Computed values

an estimate of Ce³⁺'s light (r²SCAN+U ΔSCF and a learned potential's force constants) run on BaAlF5 in P212121, No. 19 finished: Ce(III) luminescence Stokes shift (est.) = 0.49 eV, estimated FWHM of each of the two Ce³⁺ emission bands at 300 K = 274 meV
an estimate of Ce³⁺'s light (PBEsol ΔSCF and a learned potential's force constants) run on BaSr2SiO5 in I4/mcm, No. 140 finished: Ce(III) luminescence Stokes shift (est.) = 0.32 eV, estimated FWHM of each of the two Ce³⁺ emission bands at 300 K = 232 meV
an estimate of Ce³⁺'s light (PBEsol ΔSCF and a learned potential's force constants) run on Na3LaH2O2 in I4/mmm, No. 139 finished: Ce(III) luminescence Stokes shift (est.) = 0.28 eV, estimated FWHM of each of the two Ce³⁺ emission bands at 300 K = 267 meV
an estimate of Ce³⁺'s light (r²SCAN+U ΔSCF and a learned potential's force constants) run on BaBAsO5 in P3121 finished: Ce(III) luminescence Stokes shift (est.) = 0.41 eV, estimated FWHM of each of the two Ce³⁺ emission bands at 300 K = 252 meV